Computed values

Within r2SCAN+U, rhodonite (MnSiO3) [P-1] is found to have a calculated direct gap Eg^dir of 3.30 eV.

Within HSE06, CuNa2P [Cmcm] is found to have a calculated direct gap Eg^dir of 1.49 eV.

TiCdGdSbO7 [Imma] was studied in HSE06, where its calculated direct gap Eg^dir equals 4.65 eV and its calculated fundamental gap including spin–orbit effects equals 4.47 eV.

Within HISS, Cu2CsI3 [Cmcm] (structure from r2SCAN with the rVV10 vdW correction) is found to have a calculated direct gap Eg^dir of 3.69 eV.

Within r2SCANh, β-NaFeO2-type GaLiSe2 (single point on the r2SCAN geometry) is found to have a calculated direct gap Eg^dir of 3.29 eV. As measured, it has a band gap of 3.13 eV (295 K, optical transmittance).

Within HSE06, CuAu-I ordered InGaAs2 [P-4m2] is found to have a calculated direct gap Eg^dir of 0.63 eV. Experiment gives Ga0.5In0.5As (alloy, F-43m) a band gap of 0.72 eV (polycrystal, 300 K, direct, n = 5e16 to 2.5e18 cm-3, photoconductivity).

FeTi3Sn2P6O24 [P1] was studied in HSE06, where its calculated direct gap Eg^dir equals 1.65 eV and its calculated fundamental gap including spin–orbit effects equals 1.65 eV.

Within HSE06, Cs2TiO8P2 [P212121] is found to have a calculated direct gap Eg^dir of 5.56 eV and a calculated fundamental gap including spin–orbit effects of 5.56 eV.